Simulation summary

Calculations on PdLaTe (P-6m2) with r²SCAN+rVV10 (remark: metallic, and in good metals electrons carry most of the heat) yield a K/μ of 2.26, a longitudinal wave velocity of 4.11 km s⁻¹, a transverse acoustic velocity of 2.17 km s⁻¹, an average speed of sound of 2.43 km s⁻¹, a Debye temperature θD of 246 K and a theoretical minimum κL of 0.55 W/m·K. With r2SCAN, we obtain for Sn6Fe4Mg (I-42m) (remark: metallic, and in good metals electrons carry most of the heat) a K/μ of 1.76, a longitudinal wave velocity of 4.17 km s⁻¹, a transverse acoustic velocity of 2.37 km s⁻¹, an average speed of sound of 2.64 km s⁻¹, a Debye temperature θD of 290 K and a theoretical minimum κL of 0.68 W/m·K. With r2SCAN, we obtain for Al12Ir7Ca2 (P-6) (remark: metallic, and in good metals electrons carry most of the heat) a K/μ of 2.93, a longitudinal wave velocity of 4.94 km s⁻¹, a transverse acoustic velocity of 2.39 km s⁻¹, an average speed of sound of 2.69 km s⁻¹, a Debye temperature θD of 316 K and a theoretical minimum κL of 0.84 W/m·K. Calculations on Ba2La(CO3)3F (P21/m) with r2SCAN yield a K/μ of 2.16, a longitudinal wave velocity of 4.96 km s⁻¹, a transverse acoustic velocity of 2.65 km s⁻¹, an average speed of sound of 2.96 km s⁻¹, a Debye temperature θD of 369 K and a theoretical minimum κL of 1.0 W/m·K. Calculations on CuNi2CoN (P4/mmm) with r2SCAN (remark: metallic, and in good metals electrons carry most of the heat) yield a K/μ of 2.69, a longitudinal wave velocity of 6.24 km s⁻¹, a transverse acoustic velocity of 3.11 km s⁻¹, an average speed of sound of 3.49 km s⁻¹, a Debye temperature θD of 479 K and a theoretical minimum κL of 1.5 W/m·K. Calculations on CuGeSiP3 (Cm) with r2SCAN yield a K/μ of 1.61, a longitudinal wave velocity of 6.80 km s⁻¹, a transverse acoustic velocity of 3.96 km s⁻¹, an average speed of sound of 4.40 km s⁻¹, a Debye temperature θD of 495 K and a theoretical minimum κL of 1.2 W/m·K. With r2SCAN, we obtain for ordered Sr0.625Ca0.375 (P4/mmm) (remark: metallic, and in good metals electrons carry most of the heat) a K/μ of 2.32, a longitudinal wave velocity of 3.07 km s⁻¹, a transverse acoustic velocity of 1.61 km s⁻¹, an average speed of sound of 1.80 km s⁻¹, a Debye temperature θD of 144 K and a theoretical minimum κL of 0.25 W/m·K. When SiO2 (P3221) is measured, the longitudinal speed of sound is 6.04 km/s (quartz), the transverse speed of sound is 4.09 km/s (295 K, Voigt-Reuss-Hill average of measured elastic constants) and the Debye temperature is 572 K (alpha-quartz, single crystal, 298 K, from elastic constants). When SiO2 (C2/c) is measured, the mean speed of sound is 5.042 km/s (measured elastic constants). With r2SCAN, we obtain for quartz (silica) (P3221) a K/μ of 0.86, a longitudinal wave velocity of 6.07 km s⁻¹, a transverse acoustic velocity of 4.10 km s⁻¹, an average speed of sound of 4.47 km s⁻¹, a Debye temperature θD of 572 K and a theoretical minimum κL of 1.5 W/m·K. Calculations on SmCu2In (Fm-3m) with r2SCAN (remark: metallic, and in good metals electrons carry most of the heat) yield a K/μ of 2.32, a longitudinal wave velocity of 4.04 km s⁻¹, a transverse acoustic velocity of 2.11 km s⁻¹, an average speed of sound of 2.37 km s⁻¹, a Debye temperature θD of 266 K and a theoretical minimum κL of 0.66 W/m·K. With r2SCAN, we obtain for Ni7Mn3Ge2 (I4/mmm) (remark: metallic, and in good metals electrons carry most of the heat) a K/μ of 2.31, a longitudinal wave velocity of 5.70 km s⁻¹, a transverse acoustic velocity of 2.98 km s⁻¹, an average speed of sound of 3.34 km s⁻¹, a Debye temperature θD of 437 K and a theoretical minimum κL of 1.3 W/m·K. With r²SCAN+rVV10, we obtain for BiLa4PTe2 (P2/m) (remark: metallic, and in good metals electrons carry most of the heat) a K/μ of 1.84, a longitudinal wave velocity of 4.00 km s⁻¹, a transverse acoustic velocity of 2.24 km s⁻¹, an average speed of sound of 2.50 km s⁻¹, a Debye temperature θD of 232 K and a theoretical minimum κL of 0.46 W/m·K. With r2SCAN, we obtain for AuVTi2 (P42/mmc) (remark: metallic, and in good metals electrons carry most of the heat) a K/μ of 1.90, a longitudinal wave velocity of 5.27 km s⁻¹, a transverse acoustic velocity of 2.93 km s⁻¹, an average speed of sound of 3.26 km s⁻¹, a Debye temperature θD of 386 K and a theoretical minimum κL of 0.98 W/m·K. With r2SCAN, we obtain for Mn2ScB4 (Immm) (remark: metallic, and in good metals electrons carry most of the heat) a K/μ of 1.04, a longitudinal wave velocity of 9.45 km s⁻¹, a transverse acoustic velocity of 6.13 km s⁻¹, an average speed of sound of 6.73 km s⁻¹, a Debye temperature θD of 957 K and a theoretical minimum κL of 2.8 W/m·K.